Values from experiment

- ThIr2 (Fd-3m, 24 atoms per cell, diffraction): volume of the unit cell (measured) 449.6 Å³
- ZrSi2 (Cmcm, 12 atoms per cell, diffraction): volume of the unit cell (measured) 199.5 Å³
- LaCuO2 (R-3m, hexagonal axes, 12 atoms per cell, diffraction): volume of the unit cell (measured) 217.2 Å³
- CeCo2Ge2 (ThCr2Si2-type tetragonal, I4/mmm, Z = 2, 300 K, powder x-ray diffraction): volume of the unit cell (measured) 171.1 Å³
- CsB3H2O5F2 (P21/c, Z = 4, 300 K, diffraction): volume of the unit cell (measured) 680 Å³
- Yb5Co4Si14 (P21/c, 46 atoms per cell, diffraction): volume of the unit cell (measured) 720.2 Å³
- Cr2P (Imm2, Z = 12, diffraction): volume of the unit cell (measured) 435.7 Å³
- Mg(As2Rh3)2 (P-6m2, 11 atoms per cell, X-ray diffraction): volume of the unit cell (measured) 165.4 Å³